Within GLLB-SC, cubic Hf3N4 [I-43d] (+3% uniaxial strain along [110], other dimensions held) is found to have a calculated electronic band gap of 2.30 eV. Experiment gives unstrained Hf3N4 (I-43d) a band gap of 2.05 eV (soft X-ray absorption and emission spectroscopy).
SrIF5 [Cm] was studied in PBE0, where its calculated electronic band gap equals 5.46 eV.
Within r2SCAN meta-GGA, nickel zinc phosphide (NiZnP) [P4/nmm, No. 129] is found to have a calculated electronic band gap of 0.00 eV.
Within PBE0, LuBi2O4F [C2/m, No. 12] is found to have a calculated electronic band gap of 4.11 eV.
CuAl2PSe2 [I-4m2] was studied in HSE06 hybrid DFT, where its calculated electronic band gap equals 2.11 eV.
Within PBEsol0, CTe2 [Pbcn, No. 60] (at 0.5 GPa) is found to have a calculated electronic band gap of 1.78 eV.
Within GW (G₀W₀@r2SCAN), sodium aluminum hydride (Na3AlH6) [P2_1/c, No. 14] is found to have a calculated electronic band gap of 5.75 eV.
Within r2SCAN+D3(BJ), hexagonal ZnIn2S4 [P-3m1] is found to have a calculated electronic band gap of 0.56 eV. Experimentally, ZnIn2S4 (phase not stated) has a band gap of 2.3 eV.
Within PBEsol+DMFT, zirconium tungsten cobalt silicide (ZrWCoSi2) [I-4m2, No. 119] (-3% biaxial strain in the (110) plane) is found to have a calculated electronic band gap of 0.00 eV.
Within r2SCAN+rVV10, ZrTe2S6 [C2/m, No. 12] is found to have a calculated electronic band gap of 1.12 eV.
Within r2SCAN meta-GGA, the Ba-Zn-Hg-In compound Ba6Zn2HgIn3 [Immm, No. 71] (+2.25% shear strain between [010] and [100]) is found to have a calculated electronic band gap of 0.00 eV.
Within vdW-DF2, Ti2KCsO12I2 [C2, No. 5] (+1.6% biaxial strain in the (001) plane) is found to have a calculated electronic band gap of 1.97 eV.